First-principles data

Nb₅Ni (Cmmm), under biaxial strain of -1% in the (001) plane; r²SCAN; near-Fermi-level density of states (DOS, window half-width ≈ 0.2 eV) 0.934 states/eV per atom; strain-induced change in total energy 2.927 meV/atom; average in-plane stress (tensile positive) -2.712 GPa
TiPd₆Bi (P4/mmm); r²SCAN; near-Fermi-level density of states (DOS, window half-width ≈ 0.2 eV) 0.493 states/eV per atom
AlTiTa (P4/nmm); GGA-PBEsol; near-Fermi-level density of states (DOS, window half-width ≈ 0.2 eV) 0.974 states/eV per atom; G_VRH 56.76 GPa; Young's modulus (Voigt–Reuss–Hill average) 149.4 GPa; single-crystal elastic constant C11 186.2 GPa; single-crystal elastic constant C12 94.51 GPa; single-crystal elastic constant C13 117.6 GPa
Sr2AuNi2 (Immm); AM05; near-Fermi-level density of states (DOS, window half-width ≈ 0.2 eV) 0.550 states/eV per atom
dimanganese nitride (P6₃/mmc), under biaxial strain of +3.6% in the (0001) plane; GGA-PBEsol; near-Fermi-level density of states (DOS, window half-width ≈ 0.2 eV) 0.769 states/eV per atom; strain-induced change in total energy 42.96 meV/atom; average in-plane stress (tensile positive) 21.42 GPa
Sc₂Cu₂Bi(101) surface (P4/mbm), thickness t = 10.0 Å; HSE; near-Fermi-level density of states (DOS, window half-width ≈ 0.2 eV) 0.356 states/eV per atom
Nb₂Ta₂GeSi (P4mm); r²SCAN; near-Fermi-level density of states (DOS, window half-width ≈ 0.2 eV) 0.502 states/eV per atom
PtAg₃ (Pm3̄m), sheared by +2.4% between the [001] and [110] axes; r²SCAN+rVV10; near-Fermi-level density of states (DOS, window half-width ≈ 0.2 eV) 0.252 states/eV per atom; mean Fermi velocity ⟨v_F⟩ 9.533 10⁵ m/s; strain-induced change in total energy 1.567 meV/atom; stress in shear 1.384 GPa
Co₄Ru₅ (I4/mmm), +2% [110] uniaxial strain; GGA-PBEsol; near-Fermi-level density of states (DOS, window half-width ≈ 0.2 eV) 1.248 states/eV per atom; strain-induced change in total energy 5.219 meV/atom; uniaxial stress (tension positive) 7.087 GPa
Ag₃In (Pmm2); optB88-vdW (remark: doubtful: it relaxed to a cell whose proportions differ from the given one's by over 8%); near-Fermi-level density of states (DOS, window half-width ≈ 0.2 eV) 0.307 states/eV per atom; mean Fermi velocity ⟨v_F⟩ 9.862 10⁵ m/s
Mn₅Pt (P6̄2m); AM05+SOC; near-Fermi-level density of states (DOS, window half-width ≈ 0.2 eV) 1.262 states/eV per atom
NbTiSi (I4/mmm), constrained to the ZrTiSi lattice; optB88-vdW; near-Fermi-level density of states (DOS, window half-width ≈ 0.2 eV) 0.761 states/eV per atom
NbW₂S₅Se (P3m1); r²SCAN+rVV10; near-Fermi-level density of states (DOS, window half-width ≈ 0.2 eV) 0.445 states/eV per atom
MoS2 (R-3m); r²SCAN+rVV10; near-Fermi-level density of states (DOS, window half-width ≈ 0.2 eV) 0.414 states/eV per atom; mean Fermi velocity ⟨v_F⟩ 3.933 10⁵ m/s
Nb₂AuAl (I4/mmm); GGA-PBEsol; near-Fermi-level density of states (DOS, window half-width ≈ 0.2 eV) 0.710 states/eV per atom; mean Fermi velocity ⟨v_F⟩ 4.127 10⁵ m/s; G_VRH 45.86 GPa; Young's modulus (Voigt–Reuss–Hill average) 126.8 GPa; single-crystal elastic constant C11 208.1 GPa; single-crystal elastic constant C12 200.7 GPa
FeRh₃ (P6₃/mmc), constrained to the NbRh₃ lattice; r²SCAN; near-Fermi-level density of states (DOS, window half-width ≈ 0.2 eV) 1.049 states/eV per atom; spin polarization around the Fermi energy -13.36 %; largest on-site spin moment 3.515 μ_B
VRh₂Ga (P4/mmm); GGA-PBEsol; near-Fermi-level density of states (DOS, window half-width ≈ 0.2 eV) 0.649 states/eV per atom; mean Fermi velocity ⟨v_F⟩ 4.568 10⁵ m/s; G_VRH 107.7 GPa; Young's modulus (Voigt–Reuss–Hill average) 280.3 GPa; single-crystal elastic constant C11 415.6 GPa; single-crystal elastic constant C12 110.7 GPa
TaAg (P4/mmm); GGA-PBEsol; near-Fermi-level density of states (DOS, window half-width ≈ 0.2 eV) 0.907 states/eV per atom; mean Fermi velocity ⟨v_F⟩ 5.537 10⁵ m/s; G_VRH 45.57 GPa; Young's modulus (Voigt–Reuss–Hill average) 126.0 GPa; single-crystal elastic constant C11 286.9 GPa; single-crystal elastic constant C12 91.02 GPa
ZrTiN (C2/m), (010) surface, 9.5 Å film; r²SCAN; near-Fermi-level density of states (DOS, window half-width ≈ 0.2 eV) 0.818 states/eV per atom
CoPt₃ (P4/nmm); r²SCAN; near-Fermi-level density of states (DOS, window half-width ≈ 0.2 eV) 1.209 states/eV per atom; spin polarization around the Fermi energy -32.23 %; largest on-site spin moment 2.056 μ_B; vs experiment: CoPt3 (Pm-3m): ordered moment 1.64 μB (for Co, polarized neutron diffraction)
Ti₄AuAg (P4/mmm); DFT-LDA; near-Fermi-level density of states (DOS, window half-width ≈ 0.2 eV) 0.623 states/eV per atom
Cu₃Al (Immm), constrained to the Au₃Al lattice; HSE; near-Fermi-level density of states (DOS, window half-width ≈ 0.2 eV) 0.285 states/eV per atom; mean Fermi velocity ⟨v_F⟩ 10.41 10⁵ m/s
Nb2Mn3Ge (R-3m); r²SCAN+rVV10; near-Fermi-level density of states (DOS, window half-width ≈ 0.2 eV) 0.780 states/eV per atom; spin polarization around the Fermi energy -6.19 %; largest on-site spin moment 2.139 μ_B
Pt₅Ag₆, (100)-oriented film, ~9 Å thick ({211} of the parent cubic lattice), outermost Pt replaced by Au; GGA-PBEsol; near-Fermi-level density of states (DOS, window half-width ≈ 0.2 eV) 0.432 states/eV per atom
Ba₂SrSc (P4mm); rev-vdW-DF2; near-Fermi-level density of states (DOS, window half-width ≈ 0.2 eV) 1.430 states/eV per atom
WZnAl₂ (I4̄m2), +2% biaxial strain parallel to (001), zero out-of-plane strain; GGA-PBEsol; near-Fermi-level density of states (DOS, window half-width ≈ 0.2 eV) 0.147 states/eV per atom; strain-induced change in total energy 13.89 meV/atom; average in-plane stress (tensile positive) 7.352 GPa
Ti₃Zn₂N(001) surface (P4₁32), thickness t = 6.8 Å; DFT-LDA; near-Fermi-level density of states (DOS, window half-width ≈ 0.2 eV) 1.033 states/eV per atom
Ca₈Rh(111) surface (Fm3̄m), thickness t = 6.4 Å; MGGAC (remark: doubtful); near-Fermi-level density of states (DOS, window half-width ≈ 0.2 eV) 0.793 states/eV per atom
YHfCoGe₂ (I4̄m2); r²SCAN; near-Fermi-level density of states (DOS, window half-width ≈ 0.2 eV) 0.555 states/eV per atom; spin polarization around the Fermi energy 12.99 %; largest on-site spin moment 1.367 μ_B
Heusler ZrNi2In (Fm-3m); TM; near-Fermi-level density of states (DOS, window half-width ≈ 0.2 eV) 0.805 states/eV per atom; mean Fermi velocity ⟨v_F⟩ 3.324 10⁵ m/s
TiNbGe (I4/mmm); MS2; near-Fermi-level density of states (DOS, window half-width ≈ 0.2 eV) 0.552 states/eV per atom; total energy with respect to the P6̄2m structure 61.61 meV/atom
Hf₃SiO (Cmcm), sheared by +6.75% between the [100] and [010] axes; BEEF-vdW; near-Fermi-level density of states (DOS, window half-width ≈ 0.2 eV) 0.299 states/eV per atom